## KN3 (R-3m, no. 166)
G0W0+BSE results
binding energy of the lowest direct exciton: 4.151 eV
energy of the lowest bright exciton: 6.430 eV
refractive index at 589 nm with excitons: 1.543

## Cl6K2Si (Fm-3m, no. 225)
HSE06+BSE results
binding energy of the lowest direct exciton: 1.358 eV
refractive index at 589 nm with excitons: 1.826

## SO2 (Ama2)
HSE06+BSE results
binding energy of the lowest direct exciton: 2.181 eV
energy of the lowest bright exciton: 4.134 eV
refractive index at 589 nm with excitons: 1.919
experimental value: SO2 (Aea2): refractive index 1.48 (film, at 670 nm, 85 K, two-angle laser interferometry)

## GeMgO3 (P21/m, no. 11), -1.5% uniaxial strain along [010]
HSE06+BSE results
binding energy of the lowest direct exciton: 0.730 eV
energy of the lowest bright exciton: 4.772 eV
refractive index at 589 nm with excitons: 1.798
experimental value: unstrained GeMgO3 (phase not stated): refractive index 1.759 (at 589 nm, greatest principal value)

## AlAsO4 (F-43m)
HSE06+BSE results
binding energy of the lowest direct exciton: 1.991 eV
refractive index at 589 nm with excitons: 1.532
experimental value: AlAsO4 (trigonal, P3121): refractive index 1.596 (at 589.6 nm)

## AlPS4 (I-4, no. 82)
HSE06+BSE results
binding energy of the lowest direct exciton: 0.531 eV
refractive index at 589 nm with excitons: 2.438

## LiO (Cmce, no. 64)
G0W0+BSE results
binding energy of the lowest direct exciton: 4.019 eV
energy of the lowest bright exciton: 6.396 eV
refractive index at 589 nm with excitons: 1.568

## F6Mo (P-31m, no. 162)
HSE06+BSE results
binding energy of the lowest direct exciton: 4.294 eV
energy of the lowest bright exciton: 4.670 eV

## Br3HSi (P63, no. 173), at 2 GPa
HSE06+BSE results
binding energy of the lowest direct exciton: 1.332 eV
energy of the lowest bright exciton: 4.792 eV
refractive index at 589 nm with excitons: 1.960

## α-F2Kr (I4/mmm, no. 139), at 1 GPa
HSE06+BSE results
binding energy of the lowest direct exciton: 4.513 eV
energy of the lowest bright exciton: 4.537 eV

## C2H8ClNOGe (P-1, no. 2), at 4.5 GPa
HSE06+BSE results
binding energy of the lowest direct exciton: 1.148 eV
energy of the lowest bright exciton: 4.686 eV
refractive index at 589 nm with excitons: 1.885

## CClN (Pmmn, no. 59), at 4.5 GPa
HSE06+BSE results
binding energy of the lowest direct exciton: 2.642 eV
energy of the lowest bright exciton: 5.425 eV
refractive index at 589 nm with excitons: 1.877

## scheelite-type AsLuO4
HSE06+BSE results
remark: doubtful
binding energy of the lowest direct exciton: 0.631 eV
energy of the lowest bright exciton: 5.229 eV
refractive index at 589 nm with excitons: 1.968

## H6LuNaRu (F-43m, no. 216), +4.5% shear strain between [110] and [001]
HSE06+BSE results
remark: doubtful
binding energy of the lowest direct exciton: 0.527 eV
refractive index at 589 nm with excitons: 2.473

## CaO8P2Zr (C2/m, no. 12)
HSE06+BSE results
binding energy of the lowest direct exciton: 1.023 eV
energy of the lowest bright exciton: 4.710 eV
refractive index at 589 nm with excitons: 1.830

## Na2TiTeO6 (R3), -1.6% biaxial strain in the (0001) plane
HSE06+BSE results
binding energy of the lowest direct exciton: 1.026 eV
energy of the lowest bright exciton: 3.716 eV
refractive index at 589 nm with excitons: 2.024

## MgP2O6 (P-31m)
HSE06+BSE results
binding energy of the lowest direct exciton: 0.859 eV
energy of the lowest bright exciton: 7.899 eV
refractive index at 589 nm with excitons: 1.744
experimental value: MgP2O6 (amorphous): refractive index 1.4974 (at 546.06 nm, melt-quenched glass)

## C14H10 (P21, no. 4), at 2 GPa
HSE06+BSE results
binding energy of the lowest direct exciton: 0.855 eV

## GeN4O2Si3 (P1, no. 1)
HSE06+BSE results
binding energy of the lowest direct exciton: 0.556 eV
energy of the lowest bright exciton: 5.459 eV
refractive index at 589 nm with excitons: 1.976

## Se2Si (P-4m2, no. 115), 2D slab, 1 layer
HSE06+BSE results
binding energy of the lowest direct exciton: 0.978 eV
energy of the lowest bright exciton: 1.633 eV

## Br3CaIn (R3m, no. 160)
G0W0+BSE results
binding energy of the lowest direct exciton: 0.599 eV
energy of the lowest bright exciton: 5.146 eV
refractive index at 589 nm with excitons: 1.951

## delafossite CuAlO2 (R-3m), +2% uniaxial strain along [0001]
HSE06+BSE results
remark: doubtful: the reference from which the result counts may be unsound
binding energy of the lowest direct exciton: 0.728 eV

## double perovskite AlNbO6Sr2, +1.6% uniaxial strain along [110]
HSE06+BSE results
binding energy of the lowest direct exciton: 0.701 eV
refractive index at 589 nm with excitons: 2.196

## nitronium nitrate (N2O5), at 2 GPa
G0W0+BSE results
remark: doubtful: the reference from which the result counts may be unsound
binding energy of the lowest direct exciton: 1.830 eV